Researchers measured CsSnCl3 (Pm-3m, 5 atoms per cell, diffraction) and found that its cell volume is 166.7 Å³.

Researchers measured MnWN2 (β, P63/mmc, Z = 2, X-ray powder diffraction) and found that its cell volume is 80.57 Å³.

Researchers measured Zn3Fe2Se6O18 (P21/c, 58 atoms per cell, 293 K, diffraction) and found that its cell volume is 796.5 Å³.

Researchers measured AgAlTe2 (chalcopyrite, I-42d, Z = 4) and found that its cell volume is 471.7 Å³.

Researchers measured NiSn (NiAs type, P63/mmc, 4 atoms per cell) and found that its cell volume is 72.73 Å³.

Researchers measured BaY2ZnO5 (Pnma, Z = 4, diffraction) and found that its cell volume is 497 Å³.

Researchers measured AgGaS2 (chalcopyrite, I-42d, 16 atoms per cell) and found that its cell volume is 341.7 Å³.

Researchers measured FeVO4 (Cmcm, 24 atoms per cell) and found that its cell volume is 284.5 Å³.